Simulation summary

At the DFT (r2SCAN) level, Zr₃Pd₂N (Cmmm, No. 65) shows a cell volume per atom of 16.6 Å^3/atom.
According to r²SCAN+D3(BJ), Pt₂S₃Te (P3m1, No. 156) (+3% biaxial strain in the (0001) plane) has a cell volume per atom of 19.8 Å^3/atom.
According to r²SCAN+rVV10, K₂YInCl₆ (R3, No. 146) has a cell volume per atom of 32.2 Å^3/atom.
According to DFT (r2SCAN), BaCuAg₂In (I4mm, No. 107) (+3% uniaxial strain along [001]) has a cell volume per atom of 24.5 Å^3/atom.
At the CHGNet 0.3.0 (machine-learned potential) level, wolframite-type MgMoO4 (P2/c) shows a cell volume per atom of 11.4 Å^3/atom. As measured, MgMoO4 (C2/m) has a volume of 13.23 Å³/atom (293 K, diffraction).
According to DFT (LDA), C₃I₃N₃ (R3̄c, No. 167) (at 3 GPa) has a cell volume per atom of 17.3 Å^3/atom.
According to DFT (PBEsol), YCu4Si2 (I4/mmm) has a cell volume per atom of 13.8 Å^3/atom.
At the DFT (r2SCAN) level, La₃Ni₄Ge₂ (C2/m, No. 12) shows a cell volume per atom of 20.5 Å^3/atom.
At the DFT (PBEsol) level, Fr₃FeF₆ (Fm3̄m, No. 225) shows a cell volume per atom of 21.9 Å^3/atom.
According to DFT (PBEsol), IrRh2Pt12 (I4/m) (at 5 GPa) has a cell volume per atom of 14.5 Å^3/atom.
At the DFT (PBEsol) level, NaInS₂ (P3̄m1, No. 164) shows a cell volume per atom of 20.8 Å^3/atom. When NaInS2 (R-3m) is measured, the volume is 20.76 Å³/atom (diffraction).
According to DFT (r2SCAN), Ba₆PtCuAu₂ (R3, No. 146) has a cell volume per atom of 42.6 Å^3/atom.